Computed values

tetragonal Ti$_2$PdAl$_8$ in No. 123
functional: DFT-r2SCAN
mean atomic volume: 16.0 Å³/atom

hexagonal In$_6$GaBi$_4$ in No. 187
functional: r2SCAN+rVV10
mean atomic volume: 28.9 Å³/atom

rhombohedral PdB$_2$SiO$_6$ in No. 148
functional: DFT-PBEsol
mean atomic volume: 8.7 Å³/atom

rhombohedral germanium(II) telluride
functional: DFT-HSE06
mean atomic volume: 27.5 Å³/atom
measured: GeTe (Fm-3m): volume 26.81 Å³/atom (diffraction)